First-principles data

monoclinic Ca2PbWO6 (C2/m)
functional: r2SCAN
cell volume per atom: 14.2 Å³ per atom

Li2PuSe3 (C2/m)
functional: r2SCAN
cell volume per atom: 22.7 Å³ per atom

monoclinic TiNbSe4 (P2/m), (001) plane strained biaxially by +2%
functional: r2SCAN+D3(BJ)
cell volume per atom: 22.5 Å³ per atom

monoclinic CrH2F2 (C2/m)
functional: r2SCAN+U+rVV10
cell volume per atom: 11.9 Å³ per atom

hexagonal Pt2Si3 (P63/mmc), P = 8 GPa
functional: LAK
cell volume per atom: 15.4 Å³ per atom

CdZn3Se4 (I-42m)
functional: PET-MAD-S 1.6 (machine-learned potential)
cell volume per atom: 24.1 Å³ per atom

monoclinic InAl3Ga2N6 (Cm), (001) plane strained biaxially by +3%
functional: PET-OMAD-S+D3(BJ) (machine-learned potential)
cell volume per atom: 11.8 Å³ per atom

rhombohedral La3YIr8 (R3m)
functional: r2SCAN
cell volume per atom: 18.8 Å³ per atom

CoGaV3Se8 (R3m)
functional: r2SCAN
cell volume per atom: 20.5 Å³ per atom

LaCr2Al20 (Fd-3m)
functional: r2SCAN
cell volume per atom: 16.4 Å³ per atom
lab value: volume = 16.74 Å³/atom (298 K, diffraction)

trigonal GaSe (gallium(II) selenide) (P-3m1)
functional: vdW-DF-cx
cell volume per atom: 24.5 Å³ per atom
lab value: GaSe (P63/mmc): volume = 24.24 Å³/atom (diffraction)

tetragonal La2MgZnN (P4/mmm), P = 3 GPa
functional: r2SCAN
cell volume per atom: 21.8 Å³ per atom

Ti2PdN (R-3m)
functional: r2SCAN+rVV10
cell volume per atom: 12.6 Å³ per atom

CaPb2S3 (P-3m1)
functional: WC
cell volume per atom: 25.1 Å³ per atom

monoclinic Hf2Zn2Ga (C2/m)
functional: r2SCAN
cell volume per atom: 17.3 Å³ per atom

monoclinic SnNbO4 (C2/c)
functional: HSE06
cell volume per atom: 12.7 Å³ per atom

MgZn4Te5 (I-4)
functional: r2SCAN+rVV10
cell volume per atom: 29.1 Å³ per atom

monoclinic VNi4Al (C2/m)
functional: BEEF-vdW
cell volume per atom: 11.7 Å³ per atom

InB3N2As2 (P-6m2)
functional: rev-vdW-DF2
cell volume per atom: 17.6 Å³ per atom

monoclinic Sc6GeS5 (C2/m)
functional: r2SCAN
cell volume per atom: 18.3 Å³ per atom

triclinic MgCdZnSe2S (P1), P1 chemical order, 50% hetero-pairs
functional: PBEsol
cell volume per atom: 24.3 Å³ per atom

(NO)2(B2F7)(BF4) (C2)
functional: r2SCAN+rVV10
cell volume per atom: 12.1 Å³ per atom

tetragonal Ca2Ge7O16 (P-4b2)
functional: r2SCAN
cell volume per atom: 12.0 Å³ per atom
lab value: volume = 11.92 Å³/atom (295 K, diffraction)

monoclinic NiPS (P21/c)
functional: r2SCAN
cell volume per atom: 15.8 Å³ per atom
lab value: NiPS (P213): volume = 14.16 Å³/atom (diffraction)